According to r2SCAN meta-GGA, Nb5VCoAu [#25] has a lattice parameter a of 5.084 angstrom, a length of lattice vector b of 5.106 angstrom, a lattice parameter c of 5.055 angstrom, a mass density of 9.761 g/cm³ and an avg. NN distance rNN of 2.553 angstrom.
At the r2SCAN+rVV10 level, CsEuSiS4 [#19] shows a hole effective mass along the b axis of 0.55 m_e and a mh* along a of 25 m_e.
At the r2SCAN+rVV10 level, a film of orthorhombic CaTiO3(100) on cubic BaZrO3(110) shows a work of separation W_sep of 1.61 J/m2, a minimum distance across the interface d_min of 1.92 angstrom and a potential step due to the interface dipole of 1.12 eV.
According to HSE06 hybrid DFT, a vacancy of B next to interstitial H in cubic BAs [F-43m] (remark: at or just beyond a band edge in HSE06) has a (+/0) thermodynamic transition level above the valence band edge of -0.02 eV and a (+/0) thermodynamic transition level below the conduction band edge of 1.84 eV.
At the r2SCAN+rVV10 level, CH5FO4PSc [#19] shows a cell volume per atom of 9.8 A^3/atom. Experimentally, it has a volume of 10.21 Å³/atom (93 K, diffraction).
At the r2SCAN+U level, FeVSbO6 [#102] shows a bulk modulus divided by modulus of rigidity of 1.98, a longitudinal elastic wave velocity (vl) of 8.20 km/s, a transverse elastic wave velocity vt of 4.50 km/s, a Debye sound velocity vD of 5.02 km/s, a Debye characteristic temperature of 680 K and a minimum lattice contribution to the thermal conductivity of 2.0 W m⁻¹ K⁻¹.
At the r2SCAN meta-GGA level, GdSi3N5 [#19] shows a cell volume per atom of 11.4 A^3/atom.
According to r2SCAN meta-GGA, Cu3VTe2Se2(021) surface [#35] (terminated by 3 Cu, with Se beneath and, on the other side, V-terminated, with Se beneath) has an average surface energy of 0.58 J/m2 and an average isotropic surface stress (positive = tensile) of 0.2 N/m.
At the r2SCAN+U level, TiV3O8 [#9] shows an electron occupation of the 3d subshell per titanium atom of 1.9, an occupied Ti 3d band center relative to the valence band maximum of -4.82 eV, an electron occupation of the 3d subshell per vanadium atom of 2.9, an occupied V 3d band center relative to the valence band maximum of -4.11 eV, an electron occupation of the 2p subshell per oxygen atom of 4.9 and an occupied O 2p band center relative to the valence band maximum of -4.44 eV.
At the r2SCAN+rVV10 level, La5SbTe5 [#12] shows a cell volume per atom of 36.7 A^3/atom.
According to SCAN+rVV10, YNaPb2S4 [#10] has a direction-averaged hole mass mh (harmonic mean) of 0.391 m_e.
At the r2SCAN meta-GGA level, NaSr2OsO6(10-1) surface [#14] (O-terminated, with O and O beneath) shows a mean tensile surface stress (τ11 + τ22)/2 of 0.0 N/m.
According to r2SCAN meta-GGA, LiAg3Ru2O6 [C2/m] has an avg. Bader charge (Li) of 0.90 e, an avg. Bader charge (Ag) of 0.52 e, an avg. Bader charge (Ru) of 1.86 e and an avg. Bader charge (O) of -1.03 e.
At the OFR2 level, Al3B2P3As2 [R3m] (+1.5% biaxial strain in the (0001) plane) shows a calculated Eg^dir of 0.567 eV.
At the r2SCAN meta-GGA level, TiV4Al [#65] shows a bulk modulus of 127 GPa.
At the r2SCAN+rVV10 level, R-3m Ca2AsI(0001) on P63mc CdSe(0001)A shows a work of separation W_sep of 0.75 J/m2, a minimum distance across the interface d_min of 2.82 angstrom and a potential step due to the interface dipole of -0.15 eV.
According to r2SCAN meta-GGA, W5O14 [Cmmm] has a formation energy per atom of -2.29 eV/atom.
At the PBEsol, with HSE06's band energies level, MoSe2 [#160] (carriers: electrons) (remark: not converged) shows an electron mobility μe along the most favorable axis, from full electron–phonon matrix elements of 560 cm²/(V s), an electron mobility perpendicular to the c axis in a tetragonal, trigonal or hexagonal crystal of 390 cm²/(V s), an electron mobility along the c axis of a tetragonal, trigonal or hexagonal crystal of 560 cm²/(V s), an electron mobility weighted by the density-of-states effective mass to the power 3/2 of 550 cm²/(V s) and a momentum relaxation time τm of electrons of 130 fs.
At the r2SCAN+U+rVV10 level, Co2InBr8 [#12] shows a separation of the two highest valence bands in the VBM spin channel of 0.08 eV.
At the r2SCAN meta-GGA level, FeCoPt6 [#123] shows a ρλ along the worst axis of 10.5 ×10⁻¹⁶ Ω m².
According to DFT (PBEsol), the (110) surface of Pd2Au2Al [I4/mmm] (8.2 Å film) has a γ_surf of 1.42 J/m2.
According to r2SCAN+rVV10, C6H4CuN4O2 [#14] has a calculated minimum direct band gap of 1.32 eV.
At the r2SCAN+rVV10 level, CsRbAu4P2 [I-4m2] shows an EFG Vzz (Cs) of 8.42 ×10²¹ V/m², an EFG asymmetry parameter η at the Cs site of 0.00, an absolute value of eQV_zz/h at the cesium nucleus of 0.699 MHz, a highest nuclear quadrupole resonance frequency of cesium of 0.150 MHz, an EFG Vzz (Rb) of 3.91 ×10²¹ V/m² and an EFG asymmetry parameter η at the Rb site of 0.00.
At the rVV10 level, Sr2ZnO2I2 [I4/mmm] shows an effective mass of electrons of 0.31 m_e.
According to r2SCAN+rVV10 shifted to the HSE06 gap, anti-PbCl2-type Rb2Te has a refractive index along the a axis at 589 nm of 2.12, a RI at 589 nm (along b) of 2.11 and a refractive index along the c axis at 589 nm of 2.14.
At the r2SCAN+rVV10 with HSE06 band edges level, cubic LaN(100)/orthorhombic Ta3N5(110) shows a ΔEv (LaN relative to Ta3N5) of 0.276 eV and a ΔEc (LaN relative to Ta3N5) of -1.32 eV.
According to HSE06 hybrid DFT, mobile electrons in Dy2CdGe2 [#127] has a Seebeck coefficient at 600 K and a carrier concentration of 1e+18 cm⁻³ of 1 μV/K, a Seebeck coefficient at 600 K and a carrier concentration of 1e+19 cm⁻³ of 1 μV/K, a Seebeck coefficient at 600 K and a carrier concentration of 1e+20 cm⁻³ of 1 μV/K and a Seebeck coefficient at 600 K and a carrier concentration of 1e+21 cm⁻³ of 3 μV/K.
According to r2SCAN-L, Zr3SSe3Te2 [#156] (remark: doubtful: it includes the strain energy of another functional's geometry) has a formation energy per atom of -1.37 eV/atom.
According to r2SCAN+rVV10 and r2SCAN, Ag3VS4 [#215] has a hole polaron coupling constant (Froehlich alpha) of 0.250, a hole polaron binding energy of 9.5 meV, a m* (hole polaron) of 0.78 m_e and an average longitudinal optical (LO) phonon energy of 38 meV.
According to r2SCAN with spin–orbit coupling, p-type transport in Si2Te [#63] (remark: The undoped crystal's own electrons and holes change the coefficient by 10 μV/K or more up to 10²⁰ per cm³ at 300 K, up to 10²⁰ at 600 K and up to 10²⁰ at 900 K, and the second set's often at heavier doping and lower temperature too. Those values, of which some even have their sign reversed, hang on the overlap, and on giving electrons and holes the same relaxation time. r2SCAN can close a real gap. HSE06 gives these bands a gap of 0.05 eV) has a Seebeck coefficient at 900 K and a carrier concentration of 1e+18 cm⁻³ of -23 μV/K, a Seebeck coefficient at 900 K and a carrier concentration of 1e+19 cm⁻³ of -21 μV/K, a Seebeck coefficient at 900 K and a carrier concentration of 1e+20 cm⁻³ of 3 μV/K and a Seebeck coefficient at 900 K and a carrier concentration of 1e+21 cm⁻³ of 65 μV/K.
At the r2SCAN meta-GGA level, SrPd [Cmcm] shows a cell volume per atom of 27.1 A^3/atom.
According to Ziman's formula (on r2SCAN's electron-phonon coupling, with PBEsol's spin-orbit correction), TaAl2 [#62] has a temperature coefficient of the phonon-limited resistivity at 300 K (r2SCAN, with any spin-orbit correction) of 0.379 % per K.